Simulation summary

HSE06 + spin-orbit coupling predicts that electrons in LaCuOTe [P4/nmm] has a maximum PF/τ at room temperature of 23 ×10¹⁰ W/(m K² s), a maximum PF/τ at 600 K of 55 ×10¹⁰ W/(m K² s) and a maximum PF/τ at 900 K of 80 ×10¹⁰ W/(m K² s).
r2SCAN+U predicts that SrCoTaO5 [C2/c] has an electron band mass of 16.00 m0.
hybrid DFT (HSE06) predicts that K3Y2LuTe6 [C2/m] (remark: doubtful) has an electron band mass of 0.47 m0.
r2SCAN+U predicts that VAsO2Br [P21/m] has a V 3d PDOS per atom integrated over occupied states of 3.5, a VBM-referenced center of mass of the occupied V 3d partial DOS of -0.89 eV, an As 4s PDOS per atom integrated over occupied states of 1.5, a VBM-referenced center of mass of the occupied As 4s partial DOS of -8.36 eV, an As 4p PDOS per atom integrated over occupied states of 1.7 and a VBM-referenced center of mass of the occupied As 4p partial DOS of -5.18 eV.
hybrid DFT (HSE06) gives F_i in BaSb2F12 [P-1] a donor level (+1/0) above Ev of 1.83 eV, a donor level (+1/0) below Ec of 5.55 eV, an acceptor level (0/-1) above Ev of 2.85 eV and an acceptor level (0/-1) below Ec of 4.53 eV.
DFT (r2SCAN) gives Rh2Al [Pnma] a bulk modulus B0 of 226 GPa.
DFT (r2SCAN) predicts that Cu2ZnSnS4 [I-4] (remark: without LO-TO splitting) has a maximum zone-center phonon frequency (no LO-TO splitting) of 344 cm^-1. When it is measured, the highest zone-centre phonon is 352 cm⁻¹ (single crystal, polarised Raman scattering).
hybrid DFT (HSE06) gives MgZrO3 [R-3] a net magnetization of 0.00 μB/atom.